{"compound": "Pu(NO2)3", "space_group": "R3m, no. 160", "method": "HSE", "computed band gap [eV]": 3.1}
{"compound": "SnGeSe4", "space_group": "P-42c", "method": "HSE", "computed band gap [eV]": 1.3}
{"compound": "LiDyZrS4", "space_group": "Imma, no. 74", "method": "HSE", "remark": "4f levels left out", "computed band gap [eV]": 2.0}
{"compound": "CaMg2Ge2", "space_group": "I4/mmm", "system": "on the lattice of BaMg2Ge2", "method": "OFR2", "computed band gap [eV]": 0.0}
{"compound": "ZrHgS2(100)", "space_group": "C2/c, no. 15", "system": "6.2 Å thin film", "method": "BLYP", "computed band gap [eV]": 1.0}
{"compound": "NiAs-type TiSe", "space_group": "P63/mmc", "system": "-2% biaxial strain in the (11-20) plane", "method": "LDA", "computed band gap [eV]": 0.0}
{"compound": "Ba2HfS4", "space_group": "I4/mmm, no. 139", "method": "r2SCAN+rVV10", "computed band gap [eV]": 1.1}
{"compound": "SrZn5", "space_group": "P6/mmm, no. 191", "system": "at the lattice parameters of SrPt5", "method": "r²SCAN", "computed band gap [eV]": 0.0}
{"compound": "LiAuH2S2", "space_group": "Pm, no. 6", "system": "at 3 GPa", "method": "HSE", "computed band gap [eV]": 1.7}
{"compound": "B1 aluminum nitride", "system": "(001) plane strained biaxially by -2.4%", "experiment": "unstrained AlN (wurtzite, P63mc): band gap = 6.23 eV", "method": "WC", "computed band gap [eV]": 4.4}
{"compound": "rock salt strontium oxide", "space_group": "Fm-3m, no. 225", "system": "structure from r2SCAN relaxation", "experiment": "band gap = 5.7 eV", "method": "LC-ωPBE", "computed band gap [eV]": 10.2}
{"compound": "C2O3F6", "space_group": "P-1", "method": "r2SCAN+rVV10", "computed band gap [eV]": 5.5}
{"compound": "Ca3Au2C16", "space_group": "P6/mmm", "method": "r²SCAN", "computed band gap [eV]": 0.0}
{"compound": "Ga3In4As4Sb3", "space_group": "R3m, no. 160", "system": "(0001) plane strained biaxially by +2%", "method": "SOGGA11", "computed band gap [eV]": 0.0}
{"compound": "RuTe7S4O28", "space_group": "P1", "method": "r2SCAN+rVV10", "computed band gap [eV]": 0.8}
{"compound": "Mn(H2PO4)2·2H2O", "space_group": "P21/c, no. 14", "method": "HSE", "computed band gap [eV]": 5.8}
{"compound": "barium hexafluorostannate", "space_group": "Cmme, no. 67", "method": "HSE", "computed band gap [eV]": 6.9}
{"compound": "NaLiCeBr6", "space_group": "P-31c, no. 163", "method": "HSE", "computed band gap [eV]": 2.5}
{"compound": "SrZn3Ti4O12", "space_group": "Im-3, no. 204", "method": "HSE", "computed band gap [eV]": 3.5}
{"compound": "Sc4In3N7", "space_group": "I4/mmm", "method": "rSCAN", "computed band gap [eV]": 0.9}
{"compound": "Nb3O7Cl", "space_group": "Pnma, no. 62", "method": "HSE", "computed band gap [eV]": 3.4}
{"compound": "PdCo8", "space_group": "I4/mmm, no. 139", "system": "(001) plane strained biaxially by +3%", "method": "HSEsol", "computed band gap [eV]": 0.0}
{"compound": "3R graphite (carbon)", "system": "strained +1.12% in shear between [1-100] and [11-20]", "experiment": "unstrained C (phase not stated): band gap = 5.4 eV", "method": "LDA (VWN)", "computed band gap [eV]": 0.0}
{"compound": "Co2PtPd8", "space_group": "C2/m, no. 12", "system": "at the lattice parameters of Co2PtNi8", "method": "PBEsol+DMFT", "computed band gap [eV]": 0.0}